Calculated properties

MS-B86bl gives CuIrNi2Al4 (space group Pmm2, #25) an E_form of -0.7 eV atom⁻¹. r2SCAN+rVV10 predicts that PdSiSeS2 (space group C2/m) has a square root of the a-axis mean-square displacement of Pd at 298 K of 0.130 Å, an rms vibrational amplitude of Pd in the b direction at 298 K of 0.084 Å, an rms thermal displacement of Pd atoms parallel to c at 298 K of 0.104 Å, a square root of the a-axis mean-square displacement of Si at 298 K of 0.134 Å, an rms vibrational amplitude of Si in the b direction at 298 K of 0.084 Å and an rms thermal displacement of Si atoms parallel to c at 298 K of 0.106 Å. DFT (r2SCAN) predicts that ScZrPt6 (space group P4/mmm) has an elastic constant C11 of 330 GPa, an elastic constant C12 of 177 GPa, an elastic constant C13 of 181 GPa, an elastic constant C33 of 328 GPa, an elastic constant C44 of 127 GPa and an elastic constant C66 of 127 GPa. r2SCAN+U gives CdNi(SO4)2 (space group P-3m1, #164) an in-plane (ab) electron effective mass of 2.0 m0 and an electron effective mass along c of 6.2 m0. r2SCAN with HSE06 band edges gives a Cu antisite on the La site (CuLa) in La3CuGeS7 (space group P63, #173) (in the growth that favours it most) an E_f(q = -1, EF = E_VBM) of 3.03 eV, an E_f(q = -2, EF = E_VBM) of 4.11 eV and an E_f(q = -4, EF = E_VBM) of 9.56 eV. As measured, Sc2S3 (Fddd) has a band gap of 2.53 eV (powder, diffuse reflection spectroscopy). hybrid DFT (HSE06) gives Sc2S3 (space group R-3, #148) a calculated direct gap Eg^dir of 2.84 eV. r2SCAN + SOC gives Sc3CoRh2 (space group P4/mmm) a μ_orb of Co (spins ∥ c) of 0.039 μB, a μ_orb of Rh (spins ∥ c) of -0.001 μB, an orbital moment of Co for a-axis magnetisation of 0.040 μB and an orbital moment of Rh for a-axis magnetisation of 0.004 μB. r2SCAN+rVV10 predicts that Fm-3m Al(111) on Fm-3m Rb2O(111) (remark: this method failed a lab check: work of separation) has a work of separation W_sep of 0.401 J/m^2. DFT (r2SCAN) predicts that Sc5Au (space group C2/m, #12) has a plasma frequency of 2.58 eV, an RMS Fermi velocity of 2.62 ×10⁵ m/s, a product of resistivity and mean free path of 21.9 ×10⁻¹⁶ Ω m², a minimum plasma frequency of 1.83 eV, a largest principal value of ωp of 3.21 eV and a product of resistivity and electron mean free path along the most favourable axis of 14.9 ×10⁻¹⁶ Ω m². r2SCAN + SOC gives Pd3V2S8 (space group P-3m1) (remark: The undoped crystal's own electrons and holes change the coefficient by 10 μV/K or more up to 10¹⁹ per cm³ at 900 K, and the second set's often at heavier doping and lower temperature too. Those values hang on the gap, and on giving electrons and holes the same relaxation time. r2SCAN usually makes a gap too narrow. HSE06 gives these bands a gap of 1.71 eV) an electrical conductivity per relaxation time σ/τ of the undoped material at 600 K of 0.00067 ×10¹⁸ per Ω m s and an electrical conductivity per relaxation time σ/τ of the undoped material at 900 K of 0.029 ×10¹⁸ per Ω m s. DFT (r2SCAN) predicts that Cr6Co3NiSi2C2 (space group R-3m, #166) has a magnetic moment per atom of 0.0 μB/atom. r2SCAN+rVV10 gives K4CdAs2 (space group R-3m) an average K Bader charge of 0.75 e, an average Cd Bader charge of -0.06 e and an average As Bader charge of -1.47 e. DFT (r2SCAN) predicts that RhIrGa2 (space group P4/mmm, #123) has a Ga 4p electron count per atom (filled states) of 2.1 and a centre of gravity of the occupied Ga 4p states with respect to the Fermi energy of -5.35 eV. r2SCAN+rVV10 gives Pnma NiGe(101) on R-3m PdCoO2(01-12) a work of separation W_sep of 2.21 J/m^2, a shortest interfacial contact distance of 1.88 Å and a work function difference (NiGe minus PdCoO2) of -0.28 eV. r2SCAN+rVV10 gives Eu4BiI5 (space group C2/m, #12) a maximum sphere-projected spin moment of 6.94 μB. DFT (r2SCAN) predicts that La4AgC (space group C2/c) has a ρλ along the worst axis of 32.8 ×10⁻¹⁶ Ω m². r2SCAN+U+rVV10 shifted to the HSE06 gap predicts that ZnCoCl4 (space group C2221, #20) has a static refractive index n(0) of 1.76, an electronic contribution to the dielectric constant of 3.08, an index of refraction n for 589 nm light of 1.79, a Δn (long-wavelength limit) of 0.018, a birefringence Δn at 589 nm of 0.018 and an Abbe value of 37. In experiments on MnPtSn (F-43m), the ordered moment is 3.52 μB (cubic half-Heusler, for Mn, 2 K, powder neutron diffraction). vdW-DF3-opt2 predicts that half-Heusler MnPtSn (space group F-43m) has a m_spin(Mn) of 3.65 μB. HSE06+D3 predicts that AlS (space group P63/mmc, #194) (at 3 GPa) has a mean atomic volume of 20 Å³ per atom. r2SCAN+rVV10 predicts that WTeSe (space group P-6m2, #187) (at 600 K) has a median velocity of phonons carrying heat along the best-conducting direction of 1.9 km/s and a κ-weighted median phonon lifetime for transport along the most conductive direction of 20 ps. DFT (r2SCAN) predicts that fluorite-type UN2 has a U 6d electron count per atom (filled states) of 1.8, a U 6d-band center vs. VBM (occupied states) of -3.79 eV, a U 5f electron count per atom (filled states) of 2.6, a U 5f-band center vs. VBM (occupied states) of -1.83 eV, a N 2p electron count per atom (filled states) of 3.6 and a N 2p-band center vs. VBM (occupied states) of -2.61 eV. DFT (r2SCAN) predicts that CsBe4As3 (space group P4/mmm, #123) has a density ρ of 4.323 g/cm^3, an average nearest-neighbor distance ⟨dNN⟩ of 2.456 Å, an a-axis length of 3.812 Å, a lattice parameter c of 10.41 Å and a ⟨dNN⟩ (Be site, 9-fold coordination) of 2.560 Å. hybrid DFT (HSE06) predicts that BaSrAgBi (space group F-43m) (+3% biaxial strain in the (111) plane) has a lowest optical-branch frequency at the BZ center (negative for an imaginary mode) of 44.80 1/cm. DFT (r2SCAN) gives HfNH (space group F-43m) a conduction-band effective mass of 0.49 m0. HSE06 + SOC gives electrons as charge carriers in ordered Mg0.5Hg0.25Zn0.25S (space group I-42m, #121) a peak thermoelectric power factor per relaxation time at 300 K of 1.9 ×10¹⁰ W/(m K² s), a peak thermoelectric power factor per relaxation time at 600 K of 5.3 ×10¹⁰ W/(m K² s) and a peak thermoelectric power factor per relaxation time at 900 K of 9.4 ×10¹⁰ W/(m K² s). DFT (r2SCAN) predicts that the (10-11) facet of Fe8Al18Si5 (space group R-3, #148) (no spin) has a γ_surf of 1.5 J/m^2. DFT (r2SCAN) predicts that Zr6ON2 (space group Pnnm, #58) has an electron-phonon interaction constant λel-ph of 0.62, a proportion of the total e-ph coupling strength λ carried by the three lowest-lying branches of 8 %, a critical temperature for superconductivity of 4.5 K, an anisotropic Tc of 5.0 K, a Tc (McMillan) of 5.0 K and a superconducting transition temperature from the Allen–Dynes formula of 5.1 K. DFT-PBEsol predicts that Sr4CrFeO6 (space group C2/m, #12) (+1.6% uniaxial strain along [001]) has a max. atomic spin moment ms of 2.205 μB. r2SCAN with HSE06 band edges gives interstitial S in Be2SeS (space group I-42d) (in the growth that favours it most) an E_f(q = +2, EF = E_VBM) of 3.00 eV, an E_f(q = +1, EF = E_VBM) of 3.40 eV, an E_f(q = 0, EF = E_VBM) of 4.00 eV and an E_f(q = -2, EF = E_VBM) of 10.87 eV. DFT (r2SCAN) gives Sr3IrO6 (space group P21/c, #14) a maximum phonon frequency of 730 1/cm. DFT (r2SCAN) gives GdMgPt (space group P-62m, #189) a calculated band gap of 0.0 eV. HSE06 + SOC predicts that holes in Cu2InAlSe4 (space group I-42m) has a peak thermoelectric power factor per relaxation time at 300 K of 12 ×10¹⁰ W/(m K² s), a peak thermoelectric power factor per relaxation time at 600 K of 41 ×10¹⁰ W/(m K² s) and a peak thermoelectric power factor per relaxation time at 900 K of 73 ×10¹⁰ W/(m K² s).